Simulation summary

Q: What does HSE06 give for Hf₂TaN₂ [R3̄m]?
A: The cell volume per atom is 13.3 Å3/atom.

Task: estimate the HSE06 result for CaIn2GeO6 [R-3].
Answer: cell volume per atom 13.3 Å3/atom

As measured, Al (Fm-3m) at ambient pressure has a volume of 16.41 Å³/atom (diffraction).
Task: estimate the EAM (force field) result for hcp aluminum [P6₃/mmc] (at 5 GPa).
Answer: cell volume per atom 15.2 Å3/atom

Task: estimate the r²SCAN0 result for W5B21 [P63/m].
Answer: cell volume per atom 8.4 Å3/atom

Task: estimate the PET-OMat-S (machine-learned potential) result for RuNi₂Pt₂Pd [P4/mmm].
Answer: cell volume per atom 13.7 Å3/atom

Q: What does r²SCAN+rVV10 give for SrPdBi [P6₃/mmc]?
A: The cell volume per atom is 28.3 Å3/atom.

Q: What does r²SCAN give for Rb₄PbPa₃O₁₂ [Im3̄m]?
A: The cell volume per atom is 16.5 Å3/atom.

Q: What does r²SCAN+D3(BJ)-ATM give for NbSi5C6 [P3m1]?
A: The cell volume per atom is 10.9 Å3/atom.

Q: What does r²SCAN give for ScCr₂HfS₆ [R3]?
A: The cell volume per atom is 19.5 Å3/atom.

Q: What does r²SCAN+rVV10 give for Rb2U2ZrSe6 [C2/m]?
A: The cell volume per atom is 32.3 Å3/atom.

Q: What does r²SCAN+rVV10 give for KCeFeSe3 [Cmcm]?
A: The cell volume per atom is 28.0 Å3/atom.

Q: What does PBEsol give for ScNbO4 [Cmc21] (+0.8% biaxial strain in the (001) plane)?
A: The cell volume per atom is 12.7 Å3/atom.

Q: What does r²SCAN give for In2CTe [I-42d]?
A: The cell volume per atom is 24.4 Å3/atom.

Q: What does r²SCAN+rVV10 give for IrHCl₆ [C2/m]?
A: The cell volume per atom is 21.5 Å3/atom.

Q: What does r²SCAN+U give for AcRuO₃ [Pnma]?
A: The cell volume per atom is 13.3 Å3/atom.

Task: estimate the LAK result for Al₃BN₂P₂ [P4̄m2].
Answer: cell volume per atom 13.0 Å3/atom

Q: What does OFR2 give for ScAuAg [I4mm] (-2% uniaxial strain along [110])?
A: The cell volume per atom is 17.8 Å3/atom.

Q: What does r²SCAN give for SrMgPdGa2 [Imm2]?
A: The cell volume per atom is 21.5 Å3/atom.

Task: estimate the SevenNet-l3i5 (machine-learned potential) result for KSrP [F4̄3m].
Answer: cell volume per atom 34.6 Å3/atom

Q: What does r²SCAN give for Ga3AlSb3As [Cm]?
A: The cell volume per atom is 27.4 Å3/atom.

Task: estimate the HSEsol result for KTaAs2 [I-42d].
Answer: cell volume per atom 33.0 Å3/atom

Measurements on Yb (Fm-3m) find a volume of 41.28 Å³/atom (diffraction).
Q: What does r²SCAN give for ytterbium [Fm3̄m]?
A: The cell volume per atom is 35.1 Å3/atom.

Task: estimate the GFN1-xTB (tight binding) result for chalcopyrite Ga₀.₅Al₀.₅As.
Answer: cell volume per atom 22.8 Å3/atom

Q: What does r²SCAN give for NiCu₅Zn₂ [Pbam]?
A: The cell volume per atom is 11.7 Å3/atom.